Q: What does DFT-PBEsol give for Zn4Cd2MgTe7 in R3m, #160 ((0001)-plane biaxial strain: +0.75%)?
A: The calculated Eg is 0.83 eV.

Task: estimate the DFT-r2SCAN result for Sc2Pt2BiSb in P-4m2.
Answer: calculated Eg 0.23 eV

Q: What does DFT-HSE06 give for BiAgFr2Br6 in Fm-3m, #225?
A: The calculated Eg is 2.09 eV.

Task: estimate the DFT-PBEsol result for BiSnCu in P-43m, #215.
Answer: calculated Eg 0.00 eV

Q: What does DFT-r2SCAN give for PdNiLa4 in P4/mcc, #124?
A: The calculated Eg is 0.00 eV.

Q: What does r2SCAN+rVV10 give for NpBeCsTe3 in P21/m, #11?
A: The calculated Eg is 0.75 eV.

Q: What does DFT-HSE06 give for mullite-type Mn2BiO5?
A: The calculated Eg is 2.60 eV.
Experimentally, it has a band gap of 1.2 eV (approximate value).

Task: estimate the DFT-HSE06 result for CaSc2O4 in Pnma.
Answer: calculated Eg 5.22 eV

Q: What does HSE03 give for C10H6N4O4 in Fmmm?
A: The calculated Eg is 2.77 eV.

Q: What does r2SCAN+U give for GaCo4LiO8 in P213, #198?
A: The calculated Eg is 1.16 eV.

Task: estimate the r2SCAN+D3(BJ)-ATM result for Ga2Al2In3P2As5 in Cm, #8.
Answer: calculated Eg 1.19 eV

Q: What does DFT-HSE06 give for orthorhombic magnesium silicon nitride in Pna21, #33?
A: The calculated Eg is 5.57 eV.
In the lab, it shows a band gap of 5.6 eV (wurtzite-type superstructure, orthorhombic, powder, X-ray absorption and emission spectroscopy).

Q: What does GW (G₀W₀@r2SCAN) give for SbSiTe3 in R-3, #148?
A: The calculated Eg is 1.02 eV.
Experiment gives it a band gap of 0.6 eV (powder, optical absorption edge).

Task: estimate the r2SCAN+rVV10 result for Ba2TeSe4 in P21/m, #11.
Answer: calculated Eg 1.16 eV

Q: What does DFT-HSE06 give for EuBa2Cl7 in P21/c, #14?
A: The calculated Eg is 1.93 eV.

Task: estimate the DFT-HSE06 result for RbTlB2F8 in R-3m, #166.
Answer: calculated Eg 7.08 eV

Task: estimate the GW (G₀W₀@HSE06) result for In2O3 (diindium trioxide) in R-3, #148 (strained +1.5% in shear between [11-20] and [1-100]).
Answer: calculated Eg 3.01 eV
Experimentally, unstrained In2O3 (cubic, Ia-3) has a band gap of 2.8 eV (direct).

Q: What does DFT-HSE06 give for Cr2PrLaO8 in I-4m2, #119 (remark: 4f levels left out)?
A: The calculated Eg is 2.21 eV.

Task: estimate the DFT-HSE06 result for InBiO4 in P2/c, #13.
Answer: calculated Eg 1.18 eV

Task: estimate the r2SCAN+U result for Co2FeSnO6 in R3.
Answer: calculated Eg 2.18 eV

Task: estimate the DFT-r2SCAN result for PuNdRb2O6 in Fm-3m, #225 (remark: 4f levels left out).
Answer: calculated Eg 2.15 eV

Task: estimate the DFT-HSE06 result for UO2(IO3)2 (uranyl(VI) iodate) in P21/c, #14.
Answer: calculated Eg 4.21 eV

Q: What does DFT-HSE06 give for ZrSnHf2Se8 in P3m1, #156?
A: The calculated Eg is 1.00 eV.

Task: estimate the DFT-HSE06 result for Pt3La2Ge4Si in P-4m2, #115.
Answer: calculated Eg 0.00 eV

Q: What does DFT-HSE06 give for CaGe2VO6 in C2/c?
A: The calculated Eg is 1.58 eV.

Task: estimate the DFT-HSE06 result for Y2CaH8 in Immm, #71.
Answer: calculated Eg 1.31 eV

Q: What does DFT-HSE06 give for C24H24FeN6O2Se2 in P-1, #2?
A: The calculated Eg is 2.36 eV.

Task: estimate the DFT-r2SCAN result for Y3GdS6 in P21/m, #11.
Answer: calculated Eg 1.37 eV

Task: estimate the DFT-PBEsol result for Hf2O in Pnnm, #58.
Answer: calculated Eg 0.00 eV

Q: What does GW (G₀W₀@HSE06) give for PbSiO4 in P-421m, #113 (lattice fixed to that of SnSiO4)?
A: The calculated Eg is 2.92 eV.

Q: What does DFT-HSE06 give for P2Cl14As4 in P-1, #2?
A: The calculated Eg is 3.10 eV.

Q: What does DFT-HSE06 give for MgB2C2 in Pmc21, #26?
A: The calculated Eg is 0.08 eV.